Simulation summary

Sn2TiO4 (P42/mbc), +3% biaxial strain in the (001) plane by PBE0 => theoretical direct band gap 2.895 eV; vs measured: Sn2TiO4 (P42/mbc): optical gap 1.5 eV (roughly, the onset of the photovoltage, at an unstated temperature, by surface photovoltage spectroscopy, on a powder)
AgAlS2 (P3m1), +3% shear, axes [1-100] and [0001] by DFT-PBEsol => theoretical direct band gap 1.847 eV; vs measured: unstrained AgAlS2 (I-42d): band gap 3.13 eV (single crystal, room-temperature gap)
8H-ZnS (P63mc), at 6 GPa by DFT-PBEsol => theoretical direct band gap 2.390 eV; vs measured: ZnS (8H, P63mc) at ambient pressure: band gap 3.83 eV
UBi2O6 (P-3m1), +3% (0001) biaxial strain by HISS => theoretical direct band gap 3.755 eV, directionally averaged hole effective mass (harmonic mean) 1.572 m0
In2GaTeSe2 (Cm), two-dimensional (2D) nanosheet, 2-layer slab by HSE06+D3 => theoretical direct band gap 1.748 eV
CaSb2SnO6 (R3), +0.75% shear, axes [1-100] and [0001] by DFT-HSE06 => theoretical direct band gap 4.382 eV
Ba2SrPbTe4 (P2/m) by DFT-HSE06 => theoretical direct band gap 2.631 eV
Bi2Sb4SeTe8 (Cm), (001)-plane biaxial strain: +3.6%, cell clamped out of plane by TPSSh => theoretical direct band gap 0.617 eV
BaAu2P4 (Fddd), +1% biaxial strain in the (010) plane by DFT-HSE06 => theoretical direct band gap 1.141 eV, E_strain 0.699 meV atom⁻¹, mean biaxial stress (tension positive) 0.477 GPa
Na2GeBr4 (Cmmm), keeping the Na2SnBr4 lattice by HISS+SOC => theoretical direct band gap 4.130 eV
SrAuBi (F-43m), (1 1 0) facet, 12.5 Å slab by DFT-HSE06 => theoretical direct band gap 0.442 eV
Ba2Mg2SeS3 (Pmm2) by DFT-HSE06 => theoretical direct band gap 3.095 eV